TaAs2 [C2/m, no. 12]
functional: r2SCAN meta-GGA
Ta-5d N(EF) per eV per Ta atom: 0.11
As-4s N(EF) per eV per As atom: 0.003
As-4p N(EF) per eV per As atom: 0.039

Mg8Al [I4/mmm, no. 139]
functional: r2SCAN meta-GGA
elastic constant C11: 79.3 GPa
elastic constant C12: 20.3 GPa
elastic constant C13: 28.6 GPa
elastic constant C33: 70.5 GPa
elastic constant C44: 30.0 GPa
elastic constant C66: 18.4 GPa

BeGeAs2 [I-42d, no. 122], interstitial Ge, in the growth regime where the defect forms most readily
functional: r2SCAN with HSE06 band edges
formation energy in the +1 charge state with the Fermi level at the valence band maximum: 3.91 eV
formation energy in the 0 charge state with the Fermi level at the valence band maximum: 4.29 eV
formation energy in the -1 charge state with the Fermi level at the valence band maximum: 5.64 eV

a-Y–O (40 at.% Y and 60 at.% O), Ga replacing Y, mean across sites
functional: r2SCAN meta-GGA
remark: the same calculation in HSE06 failed its lab check; a learned potential made the glass
(+/0) CTL above the VBM: 0.27 eV
(0/−) CTL above the VBM: 3.50 eV
(−/2−) CTL above the VBM: 2.70 eV
(0/2−) CTL above the VBM: 3.10 eV

Sr4SnS5 [I4, no. 79]
functional: GW (G0W0 from r2SCAN)
calculated Eg^dir: 3.46 eV
Z_VBM: 0.78
QP renormalization factor Z_CBM: 0.82
calculated Eg^SOC: 3.21 eV
calculated lowest direct energy gap with spin–orbit effects: 3.41 eV

hexagonal GeO2, Al–H defect pair (Al_Ge–H_i)
functional: PBE0
binding energy (Al_Ge^{0} + H_i^{+} ⇌ (Al_Ge-H_i)^{+}, positive = bound): 0.44 eV
binding energy (Al_Ge^{-} + H_i^{+} ⇌ (Al_Ge-H_i)^{0}, positive = bound): 1.29 eV

CeNiPH2 [P6_3/mmc, no. 194]
functional: HSE06 hybrid DFT
largest magnitude of the magnetisation integrated over one Ce-centred atomic sphere: 0.93 Bohr magnetons
largest magnitude of the magnetisation integrated over one Ni-centred atomic sphere: 0.24 Bohr magnetons

Mn2CoIn [Imm2, no. 44]
functional: r2SCAN meta-GGA
net spin moment: 0.00 μ_B/atom
experimental value: Mn2CoIn (F-43m): saturation moment per atom = 0.475 μB (polycrystal, 5 K, SQUID)

ZnSnN2 [R-3m, no. 166]
functional: GLLB-SC
calculated Eg^dir: 1.587 eV

Hg4Zn3Se2S5 [C2, no. 5], bands: hse06, direction: fastest, kelvin: 300, field: 100, length: 50
functional: ensemble Monte Carlo (on r2SCAN's valleys corrected by HSE06)
electron peak velocity v_peak: 2.04 10⁷ cm/s
electric field to reach 90% of the maximum electron drift velocity: 22 kV/cm
transient electron drift velocity averaged over the initial 50 nm at 100 kV/cm: 3.73 10⁷ cm/s
electron drift mobility in the field direction from Monte Carlo simulation: 970 cm² V⁻¹ s⁻¹

Zr3N2O3 [Cmcm, no. 63]
functional: r2SCAN+D3(BJ)-ATM
calculated Eg^dir: 3.398 eV

Y5Ga2Si2 [Cmce, no. 64]
functional: r2SCAN meta-GGA
DOS at the Fermi level: 0.84 per eV per atom

In3GaN2As2 [Cm, no. 8]
functional: r2SCAN meta-GGA
lattice parameter along the a axis: 12.38 Å
unit-cell parameter b: 3.850 Å
unit-cell edge length c: 6.743 Å
mass per unit volume: 6.195 g/cm3
average nearest-neighbor distance ⟨dNN⟩: 2.199 Å
lattice parameter β (conventional cell): 99.13 deg

Ba2GdNbO6 double perovskite [I4/m, no. 87]
functional: HSEsol
E_form: -3.25 eV atom⁻¹

Nb2W3Mo4 [P-3m1, no. 164]
functional: isotropic Eliashberg theory in r2SCAN
superconducting critical temperature Tc (isotropic Migdal–Eliashberg, r2SCAN): 0.0 K

Sr3In2P4 [C2/c, no. 15]
functional: r2SCAN+rVV10
shear modulus: 29.1 GPa
Young's modulus of elasticity: 73.5 GPa
Poisson's ratio ν: 0.26
mass per unit volume: 4.22 g/cm3
incompressibility K: 50.3 GPa
universal elastic anisotropy index: 0.56
experimental value: Sr3In2P4 (orthorhombic, Pnnm): density = 4.28 g/cm³ (X-ray density)

BaPt(BO3)2 [R-3, no. 148]
functional: r2SCAN meta-GGA
m* of holes parallel to the (001) plane: 2.4 m_e
effective mass of holes in the c direction: 2.7 m_e

CaCuO2 [P4/mmm, no. 123]
functional: RPA@r2SCAN
remark: doubtful: it includes the strain energy of another functional's geometry
E_form: -1.95 eV atom⁻¹

trigonal Cs3Bi2Br9, p-type carriers
functional: r2SCAN + spin-orbit coupling
Seebeck coefficient at 300 K and a carrier concentration of 1e+18 cm⁻³: 603 μV/K
Seebeck coefficient at 300 K and a carrier concentration of 1e+19 cm⁻³: 404 μV/K
Seebeck coefficient at 300 K and a carrier concentration of 1e+20 cm⁻³: 207 μV/K
Seebeck coefficient at 300 K and a carrier concentration of 1e+21 cm⁻³: 40 μV/K

LaAu3Al3 [Pmmn, no. 59]
functional: r2SCAN meta-GGA
n(La 5d) per atom summed over filled states: 2.3
occupied La 5d band center relative to the Fermi level: -2.78 eV
n(La 4f) per atom summed over filled states: 0.2
occupied La 4f band center relative to the Fermi level: -2.14 eV
n(Au 5d) per atom summed over filled states: 9.6
occupied Au 5d band center relative to the Fermi level: -5.52 eV

Rb2HfF6 [P-3m1, no. 164]
functional: r2SCAN meta-GGA
atomic volume: 17.1 A^3/atom
experimental value: volume = 17.43 Å³/atom (diffraction)

ZrN on SiGe(001)
functional: r2SCAN with HSE06 band edges
remark: this method failed a lab check: a barrier's change between two nitrides or other such compounds on Si or Ge
n-type Schottky barrier: 0.688 eV
p-type Schottky barrier: 0.346 eV

Ag2Si2O5 [Pbcn, no. 60]
functional: r2SCAN meta-GGA
remark: has imaginary modes
electronic dielectric constant: 3.19
index of refraction: 1.79
Δn: 0.111
below-gap reflectance: 0.080
electronic polarizability αe: 12.7 Å³ per formula unit
highest polar LO phonon frequency: 1257 cm-1

Re3MoSe2Te6 [P3m1, no. 156]
functional: r2SCAN+rVV10
net spin moment: 0.19 μ_B/atom

CuPt-ordered InGaP2 [R3m]
functional: r2SCAN + spin-orbit coupling
undoped thermopower at 600 K with ∇T along a: -481 μV/K
undoped thermopower at 900 K with ∇T along a: -319 μV/K
c-axis Seebeck coefficient αc (undoped, T = 600 K): -595 μV/K
c-axis Seebeck coefficient αc (undoped, T = 900 K): -296 μV/K

Ba3Cu2Au4 [C2/m]
functional: r2SCAN meta-GGA
shear modulus: 20.6 GPa
Young's modulus of elasticity: 54.4 GPa
Poisson's ratio ν: 0.32
mass per unit volume: 9.02 g/cm3
incompressibility K: 48.2 GPa
universal elastic anisotropy index: 0.22

MnVF5 [C2/c, no. 15]
functional: r2SCAN+U and HSE06
static dielectric constant ε0: 8.6

Ba2TiMnO6 [Fm-3m, no. 225], constrained to the Ba2ZrMnO6 lattice
functional: WC
largest local spin magnetic moment μ_spin: 2.646 Bohr magnetons

K3NaZn2Ge2 [Pm, no. 6]
functional: r2SCAN meta-GGA
E_form: -0.19 eV atom⁻¹

LaEuAl3O7 [P2_1, no. 4]
functional: r2SCAN meta-GGA
volume magnetization μ0M: 0.50 T

C2H3ON5 [P2_1/m, no. 11]
functional: r2SCAN+rVV10
conduction-band effective mass: 4.20 m_e

BiFe2PaO8 [I-4m2]
functional: r2SCAN+U
DOS at the Fermi level: 0.066 per eV per atom